Simulation summary

Formula, Symmetry, Method, Remark, Result, observed
Rh₂PdCuO₆, "Cmmm, No. 65", r²SCAN+U, -, energy above hull 83 meV/atom; states at Fermi level 0.26 per eV per atom; unenhanced Sommerfeld coefficient 6.2 mJ/(mol K²); density 7.14 g/cm³, -
InV₂, "I4/mmm, No. 139", PBEsol+DMFT, -, electronic heat capacity coefficient γ 6.837 mJ/(mol K²), -
TiHfCSe, "R3m, No. 160", r2SCAN, -, energy above hull 55 meV/atom; cohesive energy 6.51 eV/atom; states at Fermi level 0.14 per eV per atom; unenhanced Sommerfeld coefficient 1.32 mJ/(mol K²); density 8.96 g/cm³; formation energy with spin-orbit coupling -1.207 eV/atom, -
Os₄Y₃Ge₁₃, "Pm3̄n, No. 223", r2SCAN, -, energy above hull 37 meV/atom; cohesive energy 5.10 eV/atom; states at Fermi level 0.32 per eV per atom; unenhanced Sommerfeld coefficient 15.0 mJ/(mol K²); density 8.90 g/cm³; formation energy with spin-orbit coupling -0.325 eV/atom, -
Ta₂S, "Pbcm, No. 57", r2SCAN, -, energy above hull 27 meV/atom; cohesive energy 7.00 eV/atom; states at Fermi level 0.33 per eV per atom; unenhanced Sommerfeld coefficient 2.31 mJ/(mol K²); density 12.41 g/cm³; formation energy with spin-orbit coupling -0.712 eV/atom, -
Cr₃(PO₄)₂ (chromium(II) phosphate), "P2₁/c, No. 14", r²SCAN+U, -, isochoric heat capacity (50 K) 29 J/(mol K); isochoric heat capacity (100 K) 87 J/(mol K); isochoric heat capacity (200 K) 168 J/(mol K); isochoric heat capacity (298 K) 217 J/(mol K); isochoric heat capacity (600 K) 283 J/(mol K); isochoric heat capacity (1000 K) 308 J/(mol K), -
Zn₂MgP₂, "P3̄m1, No. 164", r2SCAN, -, vibrational entropy (50 K) 13.5 J/(mol K); vibrational entropy (100 K) 48.0 J/(mol K); vibrational entropy (200 K) 109.5 J/(mol K); vibrational entropy (298 K) 153.5 J/(mol K); vibrational entropy (600 K) 237.0 J/(mol K); vibrational entropy (1000 K) 300.0 J/(mol K), -
AlB2-type niobium diboride (NbB2), -, PBEsol+DMFT, -, electronic heat capacity coefficient γ 2.709 mJ/(mol K²), "Sommerfeld coefficient 2.22 mJ/(mol K²) (roughly, below 10 K, by relaxation calorimetry, on a polycrystal)"
ordered Mg₁.₅Zn₂.₅Ga, "C2/c, No. 15", r2SCAN, -, energy above hull 131 meV/atom; cohesive energy 1.83 eV/atom; states at Fermi level 0.27 per eV per atom; unenhanced Sommerfeld coefficient 3.15 mJ/(mol K²); density 5.20 g/cm³, -
PrNi2B2C, I4/mmm, r2SCAN, -, isochoric heat capacity (50 K) 19.2 J/(mol K); isochoric heat capacity (100 K) 52.8 J/(mol K); isochoric heat capacity (200 K) 94.2 J/(mol K); isochoric heat capacity (298 K) 114.6 J/(mol K); isochoric heat capacity (600 K) 136.8 J/(mol K); isochoric heat capacity (1000 K) 144.6 J/(mol K), -
Ga₃IrY₃, "C2/m, No. 12", r2SCAN, -, energy above hull 12 meV/atom; cohesive energy 4.83 eV/atom; states at Fermi level 0.39 per eV per atom; unenhanced Sommerfeld coefficient 6.44 mJ/(mol K²); density 7.23 g/cm³; formation energy with spin-orbit coupling -0.830 eV/atom, -
CuRh₂Y₂, "Immm, No. 71", PBEsol+DMFT, -, electronic heat capacity coefficient γ 6.790 mJ/(mol K²), -
ZnPdRhY, "F4̄3m, No. 216", PBEsol+DMFT, -, electronic heat capacity coefficient γ 6.300 mJ/(mol K²), -
rocksaline WMgN₂, -, "r²SCAN+rVV10, harmonic", -, ratio of the lowest phonon gap's upper edge to its lower (1 if there is no gap) by r2SCAN 1.21; zero-point energy by r2SCAN 83.6 meV per atom; vibrational entropy at 298 K by r2SCAN 53.6 J/(mol K), -
"silicon strontium oxynitride glass (Sr/(Si+Sr) = 0.05, N/(N+O) = 0.48)", -, r²SCAN+rVV10, a learned potential made the glass, vibrational entropy at 300 K 1.46 k_B per atom; zero-point energy 106 meV/atom, -
NiInSb, "F4̄3m, No. 216", PET-OMAD-S (machine-learned potential), -, lowest optical phonon at the zone centre (negative if imaginary) 137.7 cm⁻¹; mean linear thermal expansion coefficient at 300 K 15.10 10⁻⁶/K; mean Grüneisen parameter at 300 K 2.007; heat capacity at constant pressure at 300 K 74.34 J/(mol K); entropy at 298.15 K 118.35 J/(mol K), -
Y₄SbSe₃, "Cmmm, No. 65", r²SCAN+rVV10, -, energy above hull 8 meV/atom; cohesive energy 5.41 eV/atom; states at Fermi level 0.42 per eV per atom; unenhanced Sommerfeld coefficient 8.00 mJ/(mol K²); density 5.91 g/cm³; formation energy with spin-orbit coupling -1.880 eV/atom, -
Li4FeN2, P-1, r2SCAN, -, vibrational entropy (50 K) 4.9 J/(mol K); vibrational entropy (100 K) 23.1 J/(mol K); vibrational entropy (200 K) 72.8 J/(mol K); vibrational entropy (298 K) 119.0 J/(mol K); vibrational entropy (600 K) 222.6 J/(mol K); vibrational entropy (1000 K) 307.3 J/(mol K), -
Bi₂RuZr₃Sc₃, "P6̄2m, No. 189", r2SCAN, -, energy above hull 107 meV/atom; cohesive energy 4.92 eV/atom; states at Fermi level 0.85 per eV per atom; unenhanced Sommerfeld coefficient 17.91 mJ/(mol K²); density 7.63 g/cm³; formation energy with spin-orbit coupling -0.454 eV/atom, -
Co7Zn, Fm-3m, r2SCAN, -, energy above hull 69 meV/atom; cohesive energy 4.27 eV/atom; states at Fermi level 0.90 per eV per atom; unenhanced Sommerfeld coefficient 16.88 mJ/(mol K²); density 8.90 g/cm³, -
CrMo₂W, "P4/mmm, No. 123", PET-OMAD-S (machine-learned potential), -, lowest optical phonon at the zone centre (negative if imaginary) 148.2 cm⁻¹; mean linear thermal expansion coefficient at 300 K 5.619 10⁻⁶/K; thermal expansion coefficient across the c axis at 300 K 5.301 10⁻⁶/K; thermal expansion coefficient along the c axis at 300 K 6.254 10⁻⁶/K; mean Grüneisen parameter at 300 K 1.691; heat capacity at constant pressure at 300 K 93.44 J/(mol K), -
monoclinic Li₂CoS₂O₈, -, r²SCAN+U, -, vibrational entropy (50 K) 12 J/(mol K); vibrational entropy (100 K) 51 J/(mol K); vibrational entropy (200 K) 135 J/(mol K); vibrational entropy (298 K) 209 J/(mol K); vibrational entropy (600 K) 382 J/(mol K); vibrational entropy (1000 K) 532 J/(mol K), -
BiTi₄Sb, "I4mm, No. 107", r2SCAN, -, energy above hull 20 meV/atom; cohesive energy 4.31 eV/atom; states at Fermi level 0.52 per eV per atom; unenhanced Sommerfeld coefficient 7.38 mJ/(mol K²); density 7.26 g/cm³; formation energy with spin-orbit coupling -0.362 eV/atom, -
ZnAuMg, "Cmcm, No. 63", r2SCAN, -, energy above hull 0.0 meV/atom; cohesive energy 2.62 eV/atom; states at Fermi level 0.29 per eV per atom; unenhanced Sommerfeld coefficient 2.04 mJ/(mol K²); density 9.06 g/cm³; formation energy with spin-orbit coupling -0.438 eV/atom, -
anti-NiAs-type rhodium monoboride (RhB), -, first-order quasi-harmonic phonons in HSE06 (with r²SCAN's k-mesh correction), -, mean linear thermal expansion at 300 K by HSE06 7.6 10⁻⁶/K; mean linear thermal expansion from 300 to 1000 K by HSE06 8.9 10⁻⁶/K; mean Grüneisen parameter at 300 K by HSE06 2.06; thermal pressure coefficient at 300 K by HSE06 6.78 MPa/K; Reuss bulk modulus at 300 K by HSE06 291.8 GPa; heat capacity at constant pressure at 300 K by HSE06 40.4 J/(mol K), -
ScPdPtSn, F-43m, r2SCAN, -, energy above hull 21 meV/atom; cohesive energy 5.21 eV/atom; states at Fermi level 0.41 per eV per atom; unenhanced Sommerfeld coefficient 3.92 mJ/(mol K²); density 11 g/cm³; formation energy with spin-orbit coupling -0.923 eV/atom, -
Zn₄Pt₃MgLa₂, "P4̄m2, No. 115", r2SCAN, -, cohesive energy 4.03 eV/atom; states at Fermi level 0.51 per eV per atom; unenhanced Sommerfeld coefficient 11.9 mJ/(mol K²); density 9.68 g/cm³; formation energy with spin-orbit coupling -0.759 eV/atom, -
CdGa2SnP4, I-4, "r²SCAN+rVV10, harmonic", -, ratio of the lowest phonon gap's upper edge to its lower (1 if there is no gap) by r2SCAN 1.39; zero-point energy by r2SCAN 42.1 meV per atom; vibrational entropy at 298 K by r2SCAN 232.0 J/(mol K), -
La2RuSn2, C2/m, r2SCAN, -, energy above hull 63 meV/atom; cohesive energy 4.82 eV/atom; states at Fermi level 0.76 per eV per atom; unenhanced Sommerfeld coefficient 9.00 mJ/(mol K²); density 7.51 g/cm³; formation energy with spin-orbit coupling -0.684 eV/atom, -
Zn₃SrSb₃, "R3̄, No. 148", r²SCAN+rVV10, -, energy above hull 71 meV/atom; cohesive energy 2.57 eV/atom; states at Fermi level 0.31 per eV per atom; unenhanced Sommerfeld coefficient 5.11 mJ/(mol K²); density 5.60 g/cm³; formation energy with spin-orbit coupling -0.372 eV/atom, -
BiMgCa₂As, "Cmc2₁, No. 36", PBEsol, -, lowest optical phonon at the zone centre (negative if imaginary) 50.75 cm⁻¹; mean linear thermal expansion coefficient at 300 K 16.93 10⁻⁶/K; mean Grüneisen parameter at 300 K 1.395; heat capacity at constant pressure at 300 K 121.25 J/(mol K); entropy at 298.15 K 188.50 J/(mol K), -
RhCaTeO₆, "P312, No. 149", r2SCAN, -, vibrational entropy (50 K) 9.0 J/(mol K); vibrational entropy (100 K) 36.0 J/(mol K); vibrational entropy (200 K) 99.9 J/(mol K); vibrational entropy (298 K) 158.4 J/(mol K); vibrational entropy (600 K) 290.7 J/(mol K); vibrational entropy (1000 K) 399.6 J/(mol K), -